| compound | symmetry | case | theory | volume [Å³/atom] | expt. |
|---|---|---|---|---|---|
| RuPtIn2 | Fm-3m | - | r2SCAN+rVV10 | 17 | - |
| orthorhombic Ta3V2 | Fmmm | - | HSE12 | 16 | - |
| monoclinic ordered Sr0.7Ca0.3 | C2/m | - | r²SCAN | 52 | - |
| Hf3TiPt6 | Amm2 | -1% biaxial strain in the (001) plane | r²SCAN | 17 | - |
| monoclinic CSi5 | P2/c | - | PBEsol | 16 | - |
| tetragonal YFeB | P4/nmm | - | r²SCAN | 16 | - |
| triclinic ordered CuGa0.5Al0.5S2 | P1 | - | MACE-MPA-0 (machine-learned potential) | 19 | - |
| Ta3Cd | Cmmm | - | PET-OMAD-S (machine-learned potential) | 18 | - |
| orthorhombic Li3Mo4O5N3 | Cmc2_1 | - | r2SCANh | 10 | - |
| trigonal AcMgAgP2 | P3m1 | - | r²SCAN | 23 | - |
| orthorhombic CuS | Cmcm | - | r²SCAN | 17 | volume = 16.71 Å³/atom (8 K, diffraction) |
| keatite (SiO2) | P43212 | -0.75% uniaxial strain along [001] | non-SCC DFTB (tight binding) | 13 | unstrained SiO2 (P43212): volume = 13.22 Å³/atom (293 K, diffraction) |
| MgAuAs | Pnma | - | r2SCAN+rVV10 | 19 | - |
| rhombohedral RbIO3 | R3m | - | r²SCAN | 19 | RbIO3 (Pm-3m): volume = 18.47 Å³/atom (diffraction) |
| triclinic C3H6N8 | P-1 | at a pressure of 0.5 GPa | HSE06+D3(BJ) | 8 | C3H6N8 (P-1) at ambient pressure: volume = 8.57 Å³/atom (150 K, diffraction) |
| rhombohedral ordered Cd0.4Zn0.6S0.6Se0.4 | R3m | - | r²SCAN | 23 | - |
| orthorhombic Ca2RhZn2 | Immm | - | r²SCAN | 21 | - |
| rhombohedral Ac2NbVO6 | R-3 | - | r2SCAN+U | 14 | - |
| orthorhombic ScMgLa2 | Pmm2 | - | HSE06 | 31 | - |
| orthorhombic Ba2AlSn2 | Ibam | - | r²SCAN | 37 | - |
| orthorhombic Mn3Po2Te | Pmmn | - | r2SCAN+rVV10 | 30 | - |
| monoclinic Ca4LaBiTa2O12 | P2_1 | - | r²SCAN | 14 | - |
| monoclinic MoCuSi2 | C2/m | - | r²SCAN | 13 | - |
| orthorhombic Zr2Co2Zn | Immm | - | r2SCAN+rVV10 | 16 | - |